DFT results

crystal, space group, case, theory, result, measured
orthorhombic Sc3Pd3In2Sn, #38, -, r²SCAN, real part of the dielectric function at 633 nm 0.97; imaginary part of the relative permittivity at 633 nm 23, -
cubic CaGeBr6, #225, -, GW (G0W0 from r2SCAN), calculated energy band gap 2.08 eV, -
spinel MnFe2O4, Fd-3m, on the r2SCAN+U structure, r2SCANh, calculated energy band gap 1.19 eV, "MnFe2O4 (Fd-3m): band gap 1.5 eV (nanostructure, 6 nm, diffuse reflectance)"
Nd5O4(TeO3)2Cl3, C2/m, -, r²SCAN, electron Fröhlich parameter α_e 5.00; electron polaron stabilization energy 202 meV; average energy of the polar longitudinal-optic modes 36 meV, -